Computed values

1. FeB-type HfSi (Pnma), on the r2SCAN structure: RPA cohesive energy 6.15 eV atom⁻¹
2. 6H-RbMgF3, S_F, Wyckoff site 12k, x = 0.17, y = 0.33, z = 0.58: r²SCAN with HSE06 band edges (remark: further charges may be stable) emission bandwidth at 300 K for hole capture by a center of charge -1 0.65 eV
3. Ga2AlAsSb2 (P3m1), in the unit cell of Ga2AlPSb2: DFT (LDA) computed band gap Eg 0.0 eV
4. NaPS2 (R3m): DFT (PBEsol) computed band gap Eg 0.6 eV
5. CTAS (Ca3Al3TaSi2O14): DFT (r2SCAN) εs 14; vs experiment: static permittivity = 13.5 (in the basal plane, 295 K, free)
6. RhPt5 (Cmmm): DFT (r2SCAN) magnetisation μ0M 0.42 T, spin polarization at the Fermi level -16 %
7. Ag2PSe3 (P212121): DFT (r2SCAN) Bader volume averaged over Ag sites 20.5 Å³, Bader volume averaged over P sites 15.2 Å³, Bader volume averaged over Se sites 27.5 Å³
8. CoSn2 (I4/mcm), uniaxial strain ∥ [100]: -1.2%: PBEsol+DMFT largest long-lived d-shell local moment in the paramagnetic state 0.177 Bohr magnetons, largest equal-time local magnetic moment of any d shell 1.388 Bohr magnetons, quasiparticle mass enhancement factor m*/mb 1.351
9. CsPrHgSe3 (Cmcm), at 300 kelvin: r²SCAN+rVV10 κ_lat (a axis) 1.3 W m-1 K-1, phonon thermal conductivity along b 0.41 W m-1 K-1, lattice thermal conductivity along [001] 0.91 W m-1 K-1
10. CaIrP (I41md): DFT (r2SCAN) C_abs/V of a small sphere in water (400–700 nm) 18 μm²/μm³, C_abs/V of a small sphere in water (700–1350 nm) 7.5 μm²/μm³
11. Y6InTe5 (C2/m): r²SCAN+rVV10 position of the reflectivity dip 400 nm, dip reflectance 22 %
12. Cs2Ag2TiS4 (P42/mcm): r²SCAN-L formation energy -1.2 eV atom⁻¹
13. PbMg4SeTe4 (I4/mmm): HISS+SOC computed smallest direct gap 1.184 eV
14. C2H2Cl4 (P212121): r²SCAN+rVV10 ΔE_hull 85 meV/atom, energy of cohesion 3.50 eV atom⁻¹, density ρ 2.00 g cm⁻³
15. FeCo7 (P-6m2): DFT (r2SCAN) γ (most stable face and termination) 2.21 J/m2, work function of the most stable termination of the lowest-energy surface 4.97 eV
16. InAl2As3 (Cc), O_As, 4a (0.14, 0.09, 0.39): r²SCAN+rVV10 with HSE06 band edges transition level ε(+/-) measured from the VBM 0.85 eV, transition level ε(+/-) measured down from the CBM 1.18 eV
17. Mg2GaAs (Cm): DFT (r2SCAN) position of the reflectivity dip 490 nm, dip reflectance 39 %
18. Ag2MgSnS4 (P-42m), Sn vacancy: r²SCAN with HSE06 band edges (remark: further charges may be stable) transition level ε(2+/+) measured from the VBM 0.67 eV, transition level ε(2+/+) measured down from the CBM 0.92 eV, transition level ε(+/0) measured from the VBM 0.91 eV, transition level ε(+/0) measured down from the CBM 0.68 eV, transition level ε(0/2-) measured from the VBM 1.55 eV, transition level ε(0/2-) measured down from the CBM 0.05 eV
19. kotoite-type Mg3(BO3)2: revPBE length of lattice vector a 4.572 Å, b-axis lattice constant 5.518 Å, c-axis lattice parameter 8.581 Å; vs experiment: a = 4.497, b = 5.398, c = 8.416 Å (diffraction, on the paper's own axes)
20. Co2AgS4 (Fd-3m): PBEsol+DMFT largest long-lived d-shell local moment in the paramagnetic state 0.096 Bohr magnetons, largest equal-time local magnetic moment of any d shell 1.320 Bohr magnetons, quasiparticle mass enhancement factor m*/mb 1.128
21. alpha-BiTaO4: RPBE length of lattice vector a 5.810 Å, b-axis lattice constant 12.032 Å, c-axis lattice parameter 5.103 Å; vs experiment: a = 5.638, b = 11.773, c = 4.961 Å (diffraction, on the paper's own axes)
22. Sc3CuIn2 (P4/mmm): DFT (r2SCAN) magnitude of CQ(In) 174 MHz, maximum indium nuclear quadrupole resonance (NQR) frequency 29.0 MHz
23. MgGaAlTe4 (I-4): r²SCAN+rVV10 magnetization M 0.0 μB/atom
24. ScV2Ge (P4mm): DFT (r2SCAN) density ρ 5.55 g cm⁻³, energy above the convex hull of competing phases 267 meV/atom, energy of cohesion 4.57 eV atom⁻¹, electronic DOS g(EF) 0.47 per eV per atom